DFT results

PBE predicts that CsSbF6 in R-3m, No. 166 has a net magnetic moment of 0.00 μB/atom.

RPBE gives c-BN ((001) biaxial strain, ε = +2%) a theoretical smallest direct gap of 8.336 eV. As measured, BN (hexagonal layered, P63/mmc) has a smallest direct gap of 6.36 eV (film, 300 K, photocurrent excitation spectroscopy).

HSE06@PBE predicts that ZnO (pressure: 7.5 GPa) has a theoretical smallest direct gap of 2.692 eV. In the lab, ZnO (wurtzite, P63mc) at ambient pressure shows a band gap of 3.37 eV.

r²SCAN gives RuCr2Ge in F-43m, No. 216 a shear modulus of 62 GPa and a Young's modulus of 164 GPa.

r²SCAN predicts that C14 Mg2Y has a formation energy of -0.11 eV/atom. When it is measured, the formation enthalpy is -42.61 kJ/mol, or -0.1472 eV/atom (calorimetry).

r²SCAN gives Ga7Cs in R-3m, No. 166 a root-mean-square Fermi velocity of 5.30 10⁵ m/s and a ratio of the middle to the lowest plasma frequency of 3.2.

SevenNet-l3i5 (machine-learned potential) predicts that PtRhIr2 in I4/mmm, No. 139 has a lowest optical phonon at the zone centre (negative if imaginary) of 96.30 cm⁻¹.

r²SCAN predicts that LuZrCN in P4/mmm has a bulk modulus of 207 GPa.

r2SCAN+rVV10 predicts that ScLaS2 in R-3m, No. 166 has a volume of 21.1 Å³/atom.

r2SCAN+rVV10 predicts that Te2Se in C2, No. 5 has a density of 5.90 g/cm³ and a cohesive energy of 2.59 eV/atom.

r2SCAN+U+rVV10 gives V2OBr4 in C2/m, No. 12 a theoretical least direct gap of 1.01 eV.

PBEsol predicts that ordered Hf0.5Ti0.5B2 in Pmmm, No. 47 has a volume of 9.1 Å³/atom.

PBE gives HfTl4S4 in I-4, No. 82 a density of 5.87 g/cm³, an energy above competing phases of 67 meV/atom and a cohesive energy of 3.70 eV/atom.

HSE06 predicts that LuRa2SbO6 in Fm-3m, No. 225 has a theoretical least direct gap of 5.12 eV, a theoretical band gap with spin-orbit coupling of 5.12 eV, a density of 9.33 g/cm³ and an energy above competing phases of -97 meV/atom.

PBEsol predicts that rocksalt RbCl in Fm-3m, No. 225 (pressure: 2 GPa) (remark: doubtful) has a mean linear thermal expansion coefficient at 300 K of 21.93 10⁻⁶/K and a mean Grüneisen parameter at 300 K of 1.364. Measurements on RbCl (Fm-3m) at ambient pressure find a linear thermal expansion coefficient of 36 10⁻⁶/K (300 K). Measurements on RbCl (rock salt, Fm-3m) at ambient pressure find a Grüneisen parameter of 1.549 (300 K).

r2SCANh gives GaN in P3m1, No. 156 a theoretical least direct gap of 2.48 eV and a density of 6.16 g/cm³. As measured, GaN (wurtzite, P63mc) has a band gap of 3.44 eV (300 K) and a density of 6.1 g/cm³ (300 K).

LDA gives half-Heusler PtHfGe in F-43m, No. 216 a formation energy of -1.01 eV/atom.

r2SCAN, of the electrons alone, at long wavelengths predicts that half-Heusler CdLiSb has a refractive index of 3.540 and a birefringence of 0.000.

SevenNet-l3i5 (machine-learned potential) gives Ni2Ga3 in P-3m1, No. 164 a formation energy of -0.42 eV/atom.

PBE gives ZnCr in Pm-3m, No. 221 a volume of 14.3 Å³/atom.

PBE+D3(BJ) gives a sheet of HfVS4 in P2/m (1 layer) a cleavage energy of 0.50 J/m2.

r²SCAN predicts that the (10-10) surface of HfTa2O6 in P-3m1 (9.4 Å film) has a density of states within about 0.2 eV of the Fermi level of 0.407 states/eV per atom.

r²SCAN predicts that TiZnLi2O4 in C222_1, No. 20 has a density of 3.42 g/cm³, an energy above competing phases of 43 meV/atom and a cohesive energy of 5.10 eV/atom.

GW (G0W0 from PBEsol) gives YNaSe2 in R-3m, No. 166 ((0001) biaxial strain, ε = -2.4%) a theoretical band gap of 2.74 eV.